{"compound": "HfSiO4", "space_group": "I41/amd", "system": "Al on Hf's site", "method": "r²SCAN with HSE06 band edges", "300 K emission peak width (FWHM) for capture of a CBM electron by the 0 charge state [eV]": 0.74}
{"compound": "L12 PtPd3", "space_group": "Pm-3m", "method": "DFT-r2SCAN", "remark": "without LO-TO splitting", "maximum zone-center phonon frequency (no LO-TO splitting) [cm⁻¹]": 217}
{"compound": "cesium tetraperoxotantalate", "space_group": "I-42m", "method": "DFT-HSE06", "theoretical Eg [eV]": 5.42}
{"compound": "beta-indium monoselenide", "space_group": "P63/mmc", "method": "r²SCAN+rVV10", "rate of change of the top mode's frequency with pressure [cm-1/GPa]": 4.8, "mode Grüneisen parameter γ of the highest optical phonon": 0.54, "lowest mode Grüneisen constant from 50 cm-1 upwards": 0.37, "bulk modulus B [GPa]": 26, "experiment": "InSe (3-layer polytype, R3m): bulk modulus 35 GPa (ultrasonic measurement)"}
{"compound": "La2O2Te", "space_group": "I4/mmm", "method": "r²SCANh", "formation energy [eV/atom]": -3.35}
{"compound": "Hf3TiAs4", "space_group": "P3m1", "method": "DFT-r2SCAN", "B0 [GPa]": 131}
{"compound": "VFeNi2", "space_group": "P4/mmm", "method": "DFT-r2SCAN", "CIE L*": 85, "colour parameter a*": -3, "b* coordinate in CIELAB colour space": 2, "C*": 3}
{"compound": "Ca2AgIn8", "space_group": "P4/mmm", "method": "DFT-r2SCAN", "unscreened Drude plasma energy [eV]": 6.00, "minimum unscreened plasma energy over polarizations [eV]": 5.35, "lowest plasmon energy [eV]": 11.39, "quasi-static Q_LSPR (−ε1/ε2) at 633 nm": 1.3, "solar-weighted absorptance of an optically thick sample [%]": 20, "light transmittance τv of a 10 nm layer [%]": 20}